First-principles data

We ran DFT-r2SCAN on BaAu(CN)3 (space group P21/m) and found that its magnetic moment is 0.00 μB per atom. When Cr2SiO4 (space group P-1) is calculated with PBE+U, the density is 3.82 g/cm³. When the Cu2GeSe3 (0 1 0) surface (space group Cc) (5.9 Å thick film) is calculated with DFT-PBEsol, the surface energy is 0.37 J/m². When PbFCl-type BaBrF is calculated with r2SCAN+rVV10, the volume is 24.9 Å³ per atom. As measured, it has a volume of 25.20 Å³/atom (diffraction). When D022 Pt3V (space group I4/mmm) is calculated with WC, the density of states within about 0.2 eV of the Fermi level is 0.931 states/eV per atom, the mean Fermi velocity is 3.009 10⁵ m/s, the spin polarisation near the Fermi level is 25.87 % and the largest spin moment on one atom is 0.460 μB. Measurements on Pt3V (phase not stated) find an ordered moment of 1 μB (for V, 1.7 K, atomically ordered). When LaAsS (space group Pnma) is calculated with DFT-r2SCAN, the density is 5.67 g/cm³, the energy above competing phases is -90 meV/atom, the cohesive energy is 5.15 eV/atom and the states at Fermi level is 0.00 per eV per atom. When TiCu4S4 (space group I-42m) is calculated with DFT-r2SCAN, the electronic permittivity is 9.27. We ran rev-vdW-DF2 on a 2D form of orthorhombic GeSe (4 layers thick) and found that its cleavage energy is 0.49 J/m². We ran DFT-PBE on Al4CuSb3Te2 (space group C2) and found that its formation energy is -0.21 eV per atom. We ran diffusion Monte Carlo on cohesion (with LDA's fixed nodes) on (CH6N3)(BF4) (space group R3m) and found that its cohesive energy by diffusion Monte Carlo is 4.42 eV per atom. We ran DFT (LDA) on Al2CuNi (space group P-6m2) (remark: without LO-TO splitting) and found that its highest zone-center phonon is 360 cm⁻¹. We ran DFT-r2SCAN on BaCO3 (space group R3m) and found that its static dielectric constant is 7.9. In the lab, BaCO3 (Pnma) shows a static permittivity of 8.5 (at 167 kHz). When Ca2CN2I2 (space group C2/m) is calculated with r2SCAN+rVV10, the volume is 25.4 Å³ per atom. When VF3 (space group Imma) is calculated with DFT-r2SCAN, the magnetisation is 0.40 T and the lead of parallel spins over the best other order is 13 meV per magnetic atom. When Eu2InC (space group P4/mmm) is calculated with DFT-r2SCAN, the density is 6.64 g/cm³, the cohesive energy is 3.98 eV/atom and the states at Fermi level is 0.73 per eV per atom. We ran DFT-r2SCAN on TaRe3 (space group Fm-3m) and found that its formation energy is -0.05 eV per atom. We ran r2SCAN+rVV10 on CsSnF3 (space group P213) and found that its magnetic moment is 0.00 μB per atom. We ran r2SCAN+rVV10 on SbAsO3 (space group C2/c) and found that its formation energy is -1.35 eV per atom. We ran MEAM (force field) on α-Ti (under an applied pressure of 10 GPa) and found that its lowest optical phonon at the zone centre (negative if imaginary) is 180.1 cm⁻¹. We ran DFT-PBEsol on InScN2 (space group R-3m) and found that its lowest optical phonon at the zone centre (negative if imaginary) is 133.2 cm⁻¹, its mean electronic relative permittivity is 9.088, its long-wavelength refractive index (mean over directions) is 3.015 and its birefringence (extraordinary less ordinary index) is -0.087. We ran DFT-r2SCAN on hexagonal In2ZnS4 (space group P3m1) and found that its formation energy is -0.76 eV per atom. When Pd2RbBr5 (space group C2/c) is calculated with DFT-HSE06, the calculated band gap is 1.62 eV. When SnGeSe2 (space group Cm) is calculated with DFT-PBE, the mean distance from Se to its 3 nearest neighbours is 2.792 Å. When Zn3MgTe4 (space group P-43m) is calculated with PET-OMAD-S (machine-learned potential), the bulk modulus is 45 GPa.